monoclinic NiPt [Cm] was studied in DFT-r2SCAN, where its energy above the convex hull equals 39 meV/atom, its atomisation energy per atom equals 5.26 eV per atom, its D(EF) equals 0.75 per eV per atom, its bare electronic specific heat coefficient γ equals 3.52 mJ/(mol K²), its volumetric mass density equals 15.9 g/cc and its energy of formation including the spin-orbit interaction equals -0.084 eV per atom. When NiPt (P4/mmm) is measured, the formation enthalpy is -19 kJ/mol, or -0.096 eV/atom (298 K, calorimetry). When Pt0.5Ni0.5 (alloy, disordered fcc, Fm-3m) is measured, the Sommerfeld coefficient is 12.81 mJ/(mol K²) (polycrystal, disordered, low-temperature specific heat).
γ-Ni₃₁Si₁₂ was studied in DFT-r2SCAN, where its energy above the convex hull equals 2 meV/atom, its atomisation energy per atom equals 5.12 eV per atom, its D(EF) equals 0.57 per eV per atom, its bare electronic specific heat coefficient γ equals 57.6 mJ/(mol K²) and its volumetric mass density equals 7.82 g/cc. Experiment gives it a density of 7.58 g/cm³ (γ, Ni31Si12 type).
Within r2SCAN+rVV10, monoclinic La₆RuIr₂Cl₃ [C2/m] is found to have an energy above the convex hull of 0.0 meV/atom, an atomisation energy per atom of 5.68 eV per atom, a D(EF) of 0.36 per eV per atom, a bare electronic specific heat coefficient γ of 10.2 mJ/(mol K²), a volumetric mass density of 7.12 g/cc and an energy of formation including the spin-orbit interaction of -1.394 eV per atom.
La4MgRh [F-43m] was studied in DFT-r2SCAN, where its energy above the convex hull equals 0.0 meV/atom, its atomisation energy per atom equals 4.20 eV per atom, its D(EF) equals 0.87 per eV per atom, its bare electronic specific heat coefficient γ equals 12.30 mJ/(mol K²) and its volumetric mass density equals 6.07 g/cc.
tetragonal PbSnSe₂ [P4/mmm] was studied in r2SCAN+rVV10, where its energy above the convex hull equals 28 meV/atom, its atomisation energy per atom equals 3.54 eV per atom, its D(EF) equals 0.01 per eV per atom, its bare electronic specific heat coefficient γ equals 0.08 mJ/(mol K²), its volumetric mass density equals 7.19 g/cc and its energy of formation including the spin-orbit interaction equals -0.490 eV per atom.
Within DFT-r2SCAN, tetragonal ZrPt₅Ga [P4/mmm] is found to have an energy above the convex hull of 0.0 meV/atom, an atomisation energy per atom of 6.19 eV per atom, a D(EF) of 0.27 per eV per atom, a bare electronic specific heat coefficient γ of 4.48 mJ/(mol K²), a volumetric mass density of 16.48 g/cc and an energy of formation including the spin-orbit interaction of -0.871 eV per atom.
Within r2SCAN+rVV10, rhombohedral Bi₈S₉ [R3̄m] is found to have an energy above the convex hull of 39 meV/atom, an atomisation energy per atom of 3.19 eV per atom, a D(EF) of 0.07 per eV per atom, a bare electronic specific heat coefficient γ of 2.7 mJ/(mol K²), a volumetric mass density of 7.03 g/cc and an energy of formation including the spin-orbit interaction of -0.263 eV per atom.
Within DFT-r2SCAN, orthorhombic Sc₄InGaO [Cmcm] is found to have an energy above the convex hull of 63 meV/atom, an atomisation energy per atom of 4.75 eV per atom, a D(EF) of 0.19 per eV per atom, a bare electronic specific heat coefficient γ of 3.22 mJ/(mol K²) and a volumetric mass density of 4.63 g/cc.
monoclinic Ca₃Cu₄Ga₂ [C2/m] was studied in DFT-r2SCAN, where its energy above the convex hull equals 0.0 meV/atom, its atomisation energy per atom equals 3.36 eV per atom, its D(EF) equals 0.42 per eV per atom, its bare electronic specific heat coefficient γ equals 9.00 mJ/(mol K²) and its volumetric mass density equals 4.80 g/cc.
C14 NbMn₂ was studied in DFT-r2SCAN, where its energy above the convex hull equals 0.0 meV/atom, its atomisation energy per atom equals 4.35 eV per atom, its D(EF) equals 0.78 per eV per atom, its bare electronic specific heat coefficient γ equals 5.49 mJ/(mol K²) and its volumetric mass density equals 7.65 g/cc.
Within DFT-r2SCAN, orthorhombic Pd₅Zn₆ [Immm] is found to have an energy above the convex hull of 37 meV/atom, an atomisation energy per atom of 3.18 eV per atom, a D(EF) of 0.31 per eV per atom, a bare electronic specific heat coefficient γ of 8.1 mJ/(mol K²) and a volumetric mass density of 9.51 g/cc.
Within DFT-r2SCAN, monoclinic ditungsten trinitride (W2N3) [Cm] is found to have an energy above the convex hull of 0.0 meV/atom, an atomisation energy per atom of 6.62 eV per atom, a D(EF) of 0.02 per eV per atom, a bare electronic specific heat coefficient γ of 0.30 mJ/(mol K²), a volumetric mass density of 12.52 g/cc and an energy of formation including the spin-orbit interaction of -0.536 eV per atom.
tetragonal AcRhPN [P4/nmm] was studied in DFT-r2SCAN, where its energy above the convex hull equals 0.0 meV/atom, its atomisation energy per atom equals 5.58 eV per atom, its D(EF) equals 0.48 per eV per atom, its bare electronic specific heat coefficient γ equals 4.48 mJ/(mol K²), its volumetric mass density equals 9.25 g/cc and its energy of formation including the spin-orbit interaction equals -1.290 eV per atom.
pyrite-type rhodium diselenide (RhSe2) was studied in DFT-r2SCAN, where its energy above the convex hull equals 62 meV/atom, its atomisation energy per atom equals 3.95 eV per atom, its D(EF) equals 0.74 per eV per atom, its bare electronic specific heat coefficient γ equals 5.28 mJ/(mol K²) and its volumetric mass density equals 7.83 g/cc. Measurements on it find a density of 8.012 g/cm³ (pyrite, powder, X-ray density).
orthorhombic SrMgSn₆ [Amm2] was studied in DFT-r2SCAN, where its energy above the convex hull equals 139 meV/atom, its atomisation energy per atom equals 3.02 eV per atom, its D(EF) equals 0.42 per eV per atom, its bare electronic specific heat coefficient γ equals 8.00 mJ/(mol K²), its volumetric mass density equals 5.91 g/cc and its energy of formation including the spin-orbit interaction equals -0.136 eV per atom.
Within DFT-r2SCAN, trigonal Pa₂AsON [P3m1] is found to have an energy above the convex hull of 0.0 meV/atom, an atomisation energy per atom of 6.98 eV per atom, a D(EF) of 0.23 per eV per atom, a bare electronic specific heat coefficient γ of 2.70 mJ/(mol K²), a volumetric mass density of 10.56 g/cc and an energy of formation including the spin-orbit interaction of -2.357 eV per atom.
Within DFT-r2SCAN, monoclinic CaMgAg₄ [C2/m] is found to have an energy above the convex hull of 77 meV/atom, an atomisation energy per atom of 2.69 eV per atom, a D(EF) of 0.36 per eV per atom, a bare electronic specific heat coefficient γ of 5.04 mJ/(mol K²) and a volumetric mass density of 6.89 g/cc.
Pd3Se2 [Cmcm] was studied in DFT-r2SCAN, where its energy above the convex hull equals 76 meV/atom, its atomisation energy per atom equals 3.72 eV per atom, its D(EF) equals 0.54 per eV per atom, its bare electronic specific heat coefficient γ equals 6.40 mJ/(mol K²) and its volumetric mass density equals 9.20 g/cc.
Within DFT-r2SCAN, tetragonal Rh₂VIn [I4/mmm] is found to have an energy above the convex hull of 54 meV/atom, an atomisation energy per atom of 4.91 eV per atom, a D(EF) of 0.54 per eV per atom, a bare electronic specific heat coefficient γ of 5.12 mJ/(mol K²) and a volumetric mass density of 10.22 g/cc.
Ba3SbO6 [P21/c] was studied in DFT-r2SCAN, where its energy above the convex hull equals 72 meV/atom, its atomisation energy per atom equals 4.97 eV per atom, its D(EF) equals 0.34 per eV per atom, its bare electronic specific heat coefficient γ equals 8.0 mJ/(mol K²), its volumetric mass density equals 5.97 g/cc and its energy of formation including the spin-orbit interaction equals -2.396 eV per atom.
Within DFT-r2SCAN, cubic La₆Si₂ON [Fm3̄m] is found to have an energy above the convex hull of 85 meV/atom, an atomisation energy per atom of 5.28 eV per atom, a D(EF) of 0.71 per eV per atom, a bare electronic specific heat coefficient γ of 16.8 mJ/(mol K²) and a volumetric mass density of 6.17 g/cc.
trigonal Zr₃NbAl₂ [P3̄m1] was studied in DFT-r2SCAN, where its energy above the convex hull equals 28 meV/atom, its atomisation energy per atom equals 5.49 eV per atom, its D(EF) equals 0.71 per eV per atom, its bare electronic specific heat coefficient γ equals 9.96 mJ/(mol K²) and its volumetric mass density equals 5.92 g/cc.
hexagonal AgBi [P6₃/mmc] was studied in r2SCAN+rVV10, where its energy above the convex hull equals 115 meV/atom, its atomisation energy per atom equals 2.74 eV per atom, its D(EF) equals 0.42 per eV per atom, its bare electronic specific heat coefficient γ equals 1.98 mJ/(mol K²), its volumetric mass density equals 10.46 g/cc and its energy of formation including the spin-orbit interaction equals 0.125 eV per atom.
orthorhombic Ba₄Au₃In [Pmm2] was studied in DFT-r2SCAN, where its energy above the convex hull equals 43 meV/atom, its atomisation energy per atom equals 3.30 eV per atom, its D(EF) equals 0.64 per eV per atom, its bare electronic specific heat coefficient γ equals 12.00 mJ/(mol K²), its volumetric mass density equals 7.35 g/cc and its energy of formation including the spin-orbit interaction equals -0.691 eV per atom.